compound & space group & system & functional & remark & result & experimental value \\
\hline
LaY$_{7}$O$_{12}$ & C2/c & neutral lanthanum vacancy (V$_\text{La}$), lanthanum chemical potential at its upper limit & r2SCAN & - & energy of formation with atoms fixed at their unrelaxed positions 14.59 eV; net magnetic moment change Δμ 1 μ_B & - \\
tetradymite-type Sb$_{2}$Te$_{2}$Se & - & - & HSE06+D3 & - & atomic volume 29.6 Å3/atom & volume 30.32 Å³/atom (302 K, diffraction) \\
Ni$_{2}$CoTeO$_{6}$ & R3 & calculated at 300 K & r²SCAN+U & - & phonon thermal conductivity 11 W/(m·K); isotopically pure lattice thermal conductivity 11 W/(m·K); lattice thermal conductivity including grain-boundary scattering (100 nm grains) 6.1 W/(m·K); lattice thermal diffusivity α$_{L}$ 3.7 mm²/s; isochoric heat capacity Cv 2.97 MJ/(m³ K); anharmonic phonon line width in % of frequency (heat-capacity-weighted average) 1.4 & - \\
Li$_{6}$SbAs & P4/mmm & 1/1 SL & PBEsol & - & atomic volume 15.8 Å3/atom & - \\
Na2 Sb1 Se4 Tm1 & P2/m, no. 10 & - & r²SCAN+rVV10 & - & m$_{e}$* along b 0.18 m_e; effective electron mass at 2° to the a direction 0.35 m_e; effective mass of electrons at an angle of 2° to the normal of the ab plane 0.80 m_e & - \\
Y$_{6}$TeO$_{12}$ & R$\bar{3}$ & interstitial tellurium (Te$_\text{i}$), under the most favorable growth conditions for the defect & r²SCAN with HSE06 band edges & further charges may be stable & defect formation energy at mid-gap 5.76 eV & - \\
rutile molybdenum dioxide & P4$_{2}$/mnm & - & SevenNet-l3i5 (machine-learned potential) & - & lowest ω$_{opt}$(Γ) (< 0 if imaginary) 123.4 cm⁻¹ & - \\
Ga5AlN6 & P3m1 & - & r2SCAN & - & lowest ω$_{opt}$(Γ) (< 0 if imaginary) 79.09 cm⁻¹; relative permittivity ε$_{r}$ (electronic contribution, averaged over directions) 5.248; static refractive index n(0) averaged over directions 2.291; birefringence Δn (n$_{e}$ − n$_{o}$) -0.005 & - \\
AuMgBi & P3m1 & - & v2-sregTM & - & electronic DOS in a window of about ±0.2 eV centered on the Fermi energy 0.379 states/eV per atom; average electron speed at the Fermi level 8.436 10⁵ m/s & - \\
Zn$_{3}$ScAlO$_{6}$ & R3m & - & r2SCAN & - & principal component of the electric field gradient at the scandium site 3.69 ×10²¹ V/m²; (V$_{xx}$ − V$_{yy}$)/V$_{zz}$ at the Sc site 0.00; modulus of the scandium nuclear quadrupole coupling e²Qq/h 19.6 MHz; highest NQR transition frequency for Sc 4.21 MHz; principal component of the electric field gradient at the aluminum site -2.04 ×10²¹ V/m²; (V$_{xx}$ − V$_{yy}$)/V$_{zz}$ at the Al site 0.00 & - \\
Ag2 Ga1 Sc1 Se4 & I$\bar{4}$, no. 82 & - & r2SCAN & - & refractive index for light polarized perpendicular to the c axis 2.639; refractive index for polarisation parallel to the c-axis 2.628 & - \\
alpha-yttrium fluorosulfide & - & fluorine vacancy (V$_\text{F}$), under the most favorable growth conditions for the defect & r²SCAN with HSE06 band edges & - & E$_{f}$(q = +1, E$_{F}$ = E$_{VBM}$) -1.47 eV; E$_{f}$(q = 0, E$_{F}$ = E$_{VBM}$) 0.80 eV & - \\